Simulation summary

r2SCAN+rVV10 run on Pb₂K₂TeS₂ [C2/m] finished: average volume per atom = 35.1 Å³ per atom
r2SCAN run on NiLa₄I₃ [P-6m2] finished: average volume per atom = 32.0 Å³ per atom
r2SCAN run on OsOF3 [P212121] finished: average volume per atom = 12.2 Å³ per atom
r2SCAN run on MgPdAuGa [Pmmm] finished: average volume per atom = 15.9 Å³ per atom
PET-OMat-S (machine-learned potential) run on AlInZnS₄ [I-4], biaxially strained by +3% in the (100) plane finished: average volume per atom = 24.0 Å³ per atom
r2SCAN+rVV10 run on TaS₄At [P-1] finished: average volume per atom = 26.2 Å³ per atom
LDA run on AuCOBr [Pmmn] (remark: doubtful: it relaxed to a cell whose proportions differ from the given one's by over 8%) finished: average volume per atom = 21.5 Å³ per atom
HSE06+D3(BJ) run on coronene (C₂₄H₁₂) finished: average volume per atom = 9.5 Å³ per atom; vs measured: volume 9.92 Å³/atom (diffraction)
HSE06 run on AlGa₃In₄As₈ [P-4m2] finished: average volume per atom = 25.6 Å³ per atom
r2SCAN run on Ag₂YLa₂ [P4/mbm] finished: average volume per atom = 29.2 Å³ per atom
r2SCAN run on ZnPtO2 [R-3m] finished: average volume per atom = 11.3 Å³ per atom
MACE-MPA-0 (machine-learned potential) run on SnIrCoMn [Pmmm] finished: average volume per atom = 14.7 Å³ per atom